formula  space group  case  theory  remark  result  observed
ScAl2F9  P-3m1, #164  -  r²SCAN  -  formation energy per atom -3.99 eV atom⁻¹  -
ScTi3Zn4  P4/mmm, #123  -  r²SCAN  -  formation energy per atom -0.26 eV atom⁻¹  -
Ca4IrIn  C2/c, #15  -  r²SCAN  -  DOS at E_F with SOC 0.40 per eV per atom  -
YTi3Al8  R3m, #160  -  GGA-PBEsol  -  lowest zone-center optical phonon frequency (negative if imaginary) 112.3 cm^-1  -
Na8Bi3Nb5O24  R3, #146  -  r²SCAN  -  theoretical density 5.14 g/cm3; decomposition energy (negative if stable) 35 meV per atom; cohesive energy of the solid 5.05 eV atom⁻¹  -
Ruddlesden–Popper Sr3V2O7  -  -  r2SCAN+U  -  bulk modulus B 144 GPa  -
NdCo4B  P6/mmm  -  r²SCAN  -  V_zz at the B nucleus -0.39 ×10²¹ V/m²; B quadrupolar asymmetry parameter η_Q 0.58; B quadrupolar coupling constant C_Q (absolute value) 0.385 MHz; highest zero-field quadrupole resonance frequency of the B nuclei 0.203 MHz  -
Ti3TaMoAl  I4/mmm, #139  -  optB86b-vdW  -  mean atomic volume 16.4 Å³/atom  -
amorphous Zr55Hf26Si19 oxide  -  -  r2SCAN+rVV10  a learned potential made the glass  density (d) 5.840 g/cm3; E 124.783 GPa; mean coordination of the cations 5.855; bond length averaged over all bonds 2.056 Å; E_form -3.524 eV atom⁻¹  -
K2DySbTe4  P2/m  -  r2SCAN+rVV10  -  hole mass along the a-axis 0.43 mₑ; hole eff. mass (b direction) 1.0 mₑ; effective mass of holes along c* 9.3 mₑ  -
B2 RuAl  Pm-3m  -3.6% uniaxial strain along [001], other dimensions held  HSE  -  calculated energy band gap 0.00 eV  unstrained RuAl (Pm-3m): band gap 0 eV (metallic, no gap)
Sc2Nb2Fe2SiGe3  Cm  -1.5% biaxial strain in the (100) plane  SG4  -  N(E) within ~0.2 eV of E_F 0.699 states/eV per atom  -
Ti4GaSbN2  P-6m2, #187  -  r²SCAN  -  R at λ = 450 nm 51 %; R at λ = 550 nm 57 %; R at λ = 633 nm 55 %; R at λ = 650 nm 55 %  -
amorphous Zr93Hf7 oxide  -  -  r2SCAN+rVV10  a learned potential made the glass; this method failed its lab check; its conductivities tend to be low  vibrational thermal conductivity at 100 K in the Allen–Feldman model 0.488 W m-1 K-1; vibrational thermal conductivity at 150 K in the Allen–Feldman model 0.704 W m-1 K-1; vibrational thermal conductivity at 200 K in the Allen–Feldman model 0.859 W m-1 K-1; vibrational thermal conductivity at 250 K in the Allen–Feldman model 0.967 W m-1 K-1; vibrational thermal conductivity at 400 K in the Allen–Feldman model 1.13 W m-1 K-1; vibrational thermal conductivity at 500 K in the Allen–Feldman model 1.18 W m-1 K-1  -
TiS2/monolayer ZrS3 junction  -  -  r2SCAN+rVV10  -  W_ad (unrelaxed) 0.274 J m⁻²; interfacial separation d_int 3.26 Å; work function Φ of the contact 5.97 eV; vacuum level shift on adding the 2D layer -0.212 eV  -
Zr2Mn3Fe  Ama2  -  r²SCAN  -  Bader volume averaged over Zr sites 15.6 Å3; Bader volume averaged over Mn sites 16.0 Å3; Bader volume averaged over Fe sites 16.8 Å3  -